Table 8. Electron affinity of some elements
Element	EA (eV)
palladium	0.56
silver	1.30
cadmium	unbound
indium	0.38
tin	1.11
antimony	1.05